Computed values

| Formula | Symmetry | Theory | Result | lab value |
|---|---|---|---|---|
| Cr4Co8Al3Ge | R-3m | r²SCAN | energy above hull 50 meV/atom; cohesive energy 4.33 eV/atom; states at Fermi level 0.46 per eV per atom; unenhanced Sommerfeld coefficient 17.4 mJ/(mol K²); density 7.59 g/cm³ | - |
| NbRu3Si2 | P4/mmm | PBEsol+DMFT | electronic heat capacity coefficient γ 8.424 mJ/(mol K²) | - |
| trigonal molybdenum manganese indium carbide MoMnInC | P-3m1, #164 | r²SCAN | energy above hull 75 meV/atom; cohesive energy 4.76 eV/atom; states at Fermi level 0.31 per eV per atom; unenhanced Sommerfeld coefficient 2.96 mJ/(mol K²); density 8.40 g/cm³ | - |
| tetragonal Hf-Pt-Cu compound HfPtCu | I4mm, #107 | r²SCAN | energy above hull 37 meV/atom; cohesive energy 6.10 eV/atom; states at Fermi level 0.33 per eV per atom; unenhanced Sommerfeld coefficient 2.31 mJ/(mol K²); density 15.03 g/cm³; formation energy with spin-orbit coupling -0.780 eV/atom | - |
| orthorhombic calcium copper aluminum oxide Ca2CuAlO5 | Ima2, #46 | r²SCAN | isochoric heat capacity (50 K) 16.2 J/(mol K); isochoric heat capacity (100 K) 64.8 J/(mol K); isochoric heat capacity (200 K) 136.8 J/(mol K); isochoric heat capacity (298 K) 172.8 J/(mol K); isochoric heat capacity (600 K) 207.9 J/(mol K); isochoric heat capacity (1000 K) 218.7 J/(mol K) | - |
| orthorhombic Hf2TiNiCu2Al3 | Amm2, #38 | r²SCAN | energy above hull 19 meV/atom; cohesive energy 5.01 eV/atom; states at Fermi level 0.42 per eV per atom; unenhanced Sommerfeld coefficient 8.91 mJ/(mol K²); density 8.07 g/cm³; formation energy with spin-orbit coupling -0.500 eV/atom | - |
| AuSn4 with 2 of 4 Au atoms replaced by Ni and 2 of 16 Sn atoms by Sb | - | r²SCAN | volume change on forming from the elements -3.96 %; heat of formation -0.0684 eV/atom; energy above competing phases 0.048 eV/atom | - |
| rhombohedral Lu-Pt compound Lu3Pt4 | R-3, #148 | r²SCAN | energy above hull 0.0 meV/atom; cohesive energy 6.43 eV/atom; states at Fermi level 0.33 per eV per atom; unenhanced Sommerfeld coefficient 5.39 mJ/(mol K²); density 16.04 g/cm³; formation energy with spin-orbit coupling -1.281 eV/atom | - |
| TiV3Al2C2 | P3m1 | r²SCAN | energy above hull 5 meV/atom; cohesive energy 5.77 eV/atom; states at Fermi level 0.52 per eV per atom; unenhanced Sommerfeld coefficient 9.76 mJ/(mol K²); density 4.71 g/cm³ | - |
| RuS | P4/nmm | PBEsol+DMFT | electronic heat capacity coefficient γ 1.654 mJ/(mol K²) | - |
| Ga4BiAs3 | P-43m | r2SCAN+rVV10 | volume at 300 K 24.76 Å³/atom; density at 300 K 5.97 g/cm³; static bulk modulus 64 GPa; bulk modulus at 0 K 64 GPa; bulk modulus at 300 K 63 GPa; heat capacity at constant pressure at 300 K 188.8 J/(mol K) | - |
| SrRuO3 | P63mc | PBEsol+DMFT | electronic heat capacity coefficient γ 19.935 mJ/(mol K²) | SrRuO3 (Pnma): Sommerfeld coefficient 30 mJ/(mol K²) (from 1 to 7 K, by relaxation calorimetry, on a polycrystal) |
| MnGa2TeSe3 | P1 | r2SCAN+rVV10 | isochoric heat capacity (50 K) 63.7 J/(mol K); isochoric heat capacity (100 K) 117.6 J/(mol K); isochoric heat capacity (200 K) 155.4 J/(mol K); isochoric heat capacity (298 K) 165.2 J/(mol K); isochoric heat capacity (600 K) 172.2 J/(mol K); isochoric heat capacity (1000 K) 173.6 J/(mol K) | - |
| Cs2ThPuS4 | P2/m | r2SCAN+rVV10 | energy above hull 26 meV/atom; cohesive energy 4.96 eV/atom; states at Fermi level 0.40 per eV per atom; unenhanced Sommerfeld coefficient 7.52 mJ/(mol K²); density 5.93 g/cm³; formation energy with spin-orbit coupling -1.954 eV/atom | - |
| orthorhombic ordered RuBr2.5Cl0.5 | Amm2, #38 | r2SCAN+rVV10 | energy above hull 3 meV/atom; cohesive energy 3.24 eV/atom; states at Fermi level 0.23 per eV per atom; unenhanced Sommerfeld coefficient 2.20 mJ/(mol K²); density 5.13 g/cm³ | - |
| tetragonal Ti2Fe2CoIrGa2 | P-4m2, #115 | r²SCAN | energy above hull 60 meV/atom; cohesive energy 5.00 eV/atom; states at Fermi level 0.06 per eV per atom; unenhanced Sommerfeld coefficient 1.12 mJ/(mol K²); density 9.85 g/cm³; formation energy with spin-orbit coupling -0.466 eV/atom | - |